Computed values

## Ta3Co3N (Fd-3m, cubic)
DFT-r2SCAN results
remark: metallic, and in good metals electrons carry most of the heat
Pugh's ratio B/G: 2.56
longitudinal speed of sound: 5.20 km s⁻¹
shear wave velocity: 2.64 km s⁻¹
average acoustic velocity: 2.96 km s⁻¹
Debye temperature: 377 K
κ_min: 1.1 W/(m K)

## V6O13 (C2/m, monoclinic)
r²SCAN+U results
density of states at the Fermi level: 0.10 per eV per atom

## trigonal PtSe2 (0001)/tetragonal Mo5Si3 (110)
r²SCAN+rVV10 results
separation work: 1.63 J/m2
shortest film–substrate distance: 2.42 Å
Φ(PtSe2) − Φ(Mo5Si3): 0.39 eV

## Na5Tm4Si4O16F (I-4)
DFT-r2SCAN results
max. polar LO freq.: 1042 cm⁻¹

## RbNa2AgSO (Pmn2_1, orthorhombic)
DFT-HSE06 results
remark: doubtful: the cell and its end members may not have kept one structure
mixing energy relative to RbNa2AgO2 and RbNa2AgS2 in the Pnnm structure: 19.00 meV per atom

## WN2 (P6_422, hexagonal)
MACE-MPA-0 (machine-learned potential) results
V/N: 21.3 Å3/atom
experiment: WN2 (R-3m): volume 13.18 Å³/atom (diffraction)

## Fe5Al8 (I-43m, cubic), nickel-for-aluminum substitution (11-fold site), 1 of 16 replaced
DFT-PBEsol results
energy of substitution: -0.31 eV

## Sc2Ru5B2As (P4/mbm)
DFT-r2SCAN results
CIELAB lightness L*: 73
a*: 3
b* (CIELAB color): 0.00
colour coordinate C* (CIELAB): 3

## Na2CdUCl8 (P2/m, monoclinic)
r²SCAN+U shifted to the HSE06 gap results
lowest photon energy with direct absorption coefficient α_dir ≥ 1 μm⁻¹: 4.21 eV
calculated absorption onset energy minus bandgap: 0.96 eV
lowest photon energy with direct absorption coefficient α_dir ≥ 10 μm⁻¹: 5.32 eV
coefficient of direct absorption for 589 nm light: 0.00 per μm
limiting efficiency of a 0.5-micrometre-thick solar cell based on the direct absorption spectrum: 0.3 %

## MnGeTeO6 (P312, trigonal), temperature: 600 K
r²SCAN+U results
a-axis lattice thermal conductivity: 6.1 W/(m K)
phonon thermal conductivity along b: 6.1 W/(m K)
κ_L along c: 3.0 W/(m K)

## film of cubic GaAs (110) on orthorhombic MgGeN2 (010)
r²SCAN+rVV10 with HSE06 band edges results
hole barrier from GaAs into MgGeN2: 1.94 eV
electron barrier from MgGeN2 into GaAs: -0.919 eV

## ScCuRhSi2 (F222, orthorhombic)
DFT-HSE06 results
V/N: 14.9 Å3/atom

## Rb3DySc2Te6 (C2/m, monoclinic)
r²SCAN+rVV10 results
CBM effective mass: 0.64 mₑ

## Ba6Mg7F26 (Immm, orthorhombic), (011) surface plane, outermost layer F, subsurface Mg, from the bulk band edges
DFT-r2SCAN results
surface IP: 8.34 eV

## Ba2PuO6 (C2/m, monoclinic)
DFT-r2SCAN results
Pu–O nearest-neighbor distance: 1.95 Å
Ba–O nearest-neighbor distance: 2.68 Å

## Y3PdPt2InSn2 (Amm2)
DFT-r2SCAN results
intensity reflection coefficient at 450 nm: 47 %
intensity reflection coefficient at 550 nm: 49 %
intensity reflection coefficient at 633 nm: 53 %
intensity reflection coefficient at 650 nm: 54 %